With HSE, we obtain for Cu2InAlS4 (space group I-4, no. 82) a calculated E_gap of 2.07 eV.
Calculations on iron disilicide (FeSi2) (space group Cmce, no. 64) with r2SCANh yield a calculated E_gap of 1.55 eV. Experimentally, FeSi2 (Cmce) has a band gap of 0.87 eV (direct, optical absorption).
Calculations on InAl3P4 (space group P3m1, no. 156) with GLLB-SC yield a calculated E_gap of 2.59 eV.
With HSE, we obtain for Y4AuS2 (space group Cmcm, no. 63) a calculated E_gap of 0.00 eV.
Calculations on BaAuZn2 (space group Cmcm, no. 63) with r²SCAN yield a calculated E_gap of 0.00 eV.
With r²SCAN, we obtain for YMgBePN4 (space group I-4) a calculated E_gap of 3.99 eV.
Calculations on boron monoselenide (BSe) (space group Fmm2, no. 42) with DFT-LDA yield a calculated E_gap of 1.70 eV.
With HSE, we obtain for K2LiCdCl5 (space group Cmc21, no. 36) a calculated E_gap of 5.17 eV.
Calculations on SnC2Sb3 (space group P3m1) with GGA-PBEsol yield a calculated E_gap of 0.00 eV.
Calculations on Sr2GeCl6 (space group P21/c, no. 14) with HSE yield a calculated E_gap of 4.57 eV.
With HSE, we obtain for Mg3Au2Sn (space group P4/mmm, no. 123) a calculated E_gap of 0.00 eV.
Calculations on As4O5 (space group P21/m, no. 11) with HSE06+D3(BJ) (remark: doubtful: this method may have relaxed the cell to another structure than the given one) yield a calculated E_gap of 3.19 eV.
Calculations on HgPb2Br4 (space group C2/m, no. 12) with DD-RSH-CAM yield a calculated E_gap of 2.59 eV.
With r²SCAN, we obtain for ZnGeAsP (space group R3m) a calculated E_gap of 0.00 eV.
Calculations on xenotime yttrium(III) phosphate (space group I41/amd, no. 141) with TASK yield a calculated E_gap of 7.81 eV. In experiments on YPO4 (I41/amd), the optical gap is 8.55 eV (powder, 7 K, exciton peak in VUV luminescence excitation spectrum).
With ωB97X, we obtain for CdSb2PbO6 (space group R3, no. 146) a calculated E_gap of 6.94 eV.